Simulation summary

Calculations on γ-iron orthosilicate (space group Fd-3m) with PBE+U yield an E<sub>f</sub> of -2.20 eV/atom. As measured, Fe2SiO4 (Fd-3m) has a formation enthalpy of -1471 kJ/mol (γ, 298 K).

Calculations on orthorhombic Co<sub>4</sub>NiPt (space group Amm2) with r2SCAN meta-GGA yield an E<sub>f</sub> of -0.05 eV/atom.

Calculations on Hf2Ir2PbBi (space group P-4m2) with r2SCAN meta-GGA yield an E<sub>f</sub> of -0.60 eV/atom.

With r²SCAN+rVV10, we obtain for rhombohedral RbLiPb<sub>2</sub>Te<sub>3</sub> (space group R3m) an E<sub>f</sub> of -0.79 eV/atom.

With r2SCAN meta-GGA, we obtain for tetragonal Ba<sub>2</sub>Zr<sub>5</sub>O<sub>9</sub> (space group P4/mmm) an E<sub>f</sub> of -3.22 eV/atom.

With r²SCAN+rVV10, we obtain for orthorhombic GaAl<sub>4</sub>As<sub>5</sub> (space group Imm2) an E<sub>f</sub> of -0.57 eV/atom.

Calculations on cubic Laves phase YRh<sub>2</sub> with DFT (PBEsol) yield an E<sub>f</sub> of -0.73 eV/atom. In the lab, it shows a formation enthalpy of -196.2 kJ/mol (powder, direct synthesis calorimetry at 1473 K).

Calculations on tetragonal Lu<sub>4</sub>S<sub>5</sub> (space group I4/m) with DFT (PBEsol) yield an E<sub>f</sub> of -2.06 eV/atom.

Calculations on hexagonal CaNi<sub>3</sub>Al<sub>2</sub> (space group P6/mmm) with r2SCAN meta-GGA yield an E<sub>f</sub> of -0.48 eV/atom.

Calculations on CaLaMg2 (space group Fm-3m) with r2SCAN meta-GGA yield an E<sub>f</sub> of -0.12 eV/atom.

With r2SCAN meta-GGA, we obtain for monoclinic Na<sub>3</sub>ZnO(PO<sub>4</sub>) (space group P2<sub>1</sub>) an E<sub>f</sub> of -2.15 eV/atom.

Calculations on hexagonal LiN<sub>2</sub> (space group P6<sub>3</sub>/mmc) with r2SCAN meta-GGA yield an E<sub>f</sub> of -0.27 eV/atom.